First-principles data

| compound | symmetry | system | functional | remark | longitudinal sound speed in the polycrystalline material [km/s] | speed of sound (shear waves, polycrystal) [km/s] | Debye temperature Θ_D from the average sound velocity [K] | experiment |
|---|---|---|---|---|---|---|---|---|
| In2 Zn1 | Fm-3m, #225 | - | PET-OMat-S (machine-learned potential) | - | 2.601 | 0.961 | 111.5 | - |
| Cu3Au-type PtCu3 | - | - | PBEsol | - | 4.678 | 2.184 | 317.2 | - |
| rock-salt LiBr | Fm-3m | - | PET-OMAD-S (machine-learned potential) | - | 3.894 | 2.287 | 279.0 | longitudinal speed of sound = 3.624 km/s (rock salt, 295 K, Hill average of single-crystal elastic constants, ultrasonic pulse), transverse speed of sound = 2.072 km/s (isotropic speed), Debye temperature = 274 K (rocksalt, calorimetric, low-temperature limit) |
| ordered Mg0.5Hg0.5S | P-4m2, #115 | (001)-plane biaxial strain: -1% | PBEsol | - | 4.019 | 1.788 | 208.9 | - |
| CsCl-type CsBr | Pm-3m, #221 | - | PET-OMAD-S (machine-learned potential) | - | 2.434 | 1.398 | 137.4 | longitudinal speed of sound = 2.464 km/s (CsCl structure, polycrystal, derived from elastic constants and density, VRH average), transverse speed of sound = 1.408 km/s (CsCl type, single crystal, 298 K, Hill average of single-crystal constants, ultrasonic pulse), Debye temperature = 123 K (CsCl structure, 298 K, from Debye-Waller factors, X-ray/neutron diffraction or Mossbauer) |
| Al3 Ba1 Ge3 H3 Sr2 | R3, #146 | - | PBEsol | - | 4.936 | 3.064 | 374.2 | - |
| Mo1 Nb1 Si4 | Cmmm, #65 | - | PBEsol | - | 8.299 | 5.169 | 706.1 | - |
| Mo1 Ni1 | Pm-3m, #221 | - | EAM (force field) | doubtful: the cell is unstable against strain in DFT | 5.645 | 2.999 | 416.4 | - |
| LiIrAl2 | Fm-3m | - | PET-OMAD-S (machine-learned potential) | - | 5.106 | 2.651 | 371.7 | - |
| Al2 Ni1 Ru1 | Fm-3m, #225 | - | PBEsol | - | 6.699 | 3.607 | 517.2 | - |
| Ba3Zn2Cd | P-3m1 | - | PBEsol | - | 2.907 | 1.713 | 175.9 | - |
| cubic BaSnO3 | - | - | PET-OMAD-S (machine-learned potential) | - | 6.149 | 3.627 | 495.9 | longitudinal speed of sound = 6150 m/s (cubic, single crystal, 298 K, flux-grown), transverse speed of sound = 3814 m/s (cubic, ceramic, about 95% dense, ultrasonic pulse-echo), Debye temperature = 522 K (cubic, ceramic, from elastic constants, about 95% dense, ultrasonic pulse-echo) |
| delta′-LiAl3 | - | - | PET-OMAD-S (machine-learned potential) | - | 7.115 | 4.285 | 560.0 | - |
| zinc-blende CdS | F-43m, #216 | - | Stillinger-Weber (force field) | - | 4.913 | 2.937 | 331.6 | CdS (P63mc): longitudinal speed of sound = 4.5 km/s (single crystal, 300 K, piezoelectrically active mode); CdS (hexagonal, P63mc): Debye temperature = 215 K; CdS (wurtzite, P63mc): transverse speed of sound = 1.84 km/s |
| zinc-blende AlAs | F-43m, #216 | uniaxial strain ε = +1.5% along [001] | PBEsol | - | 5.792 | 3.276 | 381.4 | unstrained AlAs (F-43m): longitudinal speed of sound = 5.7 km/s (approximate, derived from GaAs/AlAs superlattice line frequencies with elastic model, along growth axis, Raman folded acoustic phonons); unstrained AlAs (cubic, F-43m): Debye temperature = 417 K (300 K) |
| Ga1 Re3 | Pm-3n, #223 | - | PET-OMAD-S (machine-learned potential) | - | 4.678 | 2.077 | 287.0 | - |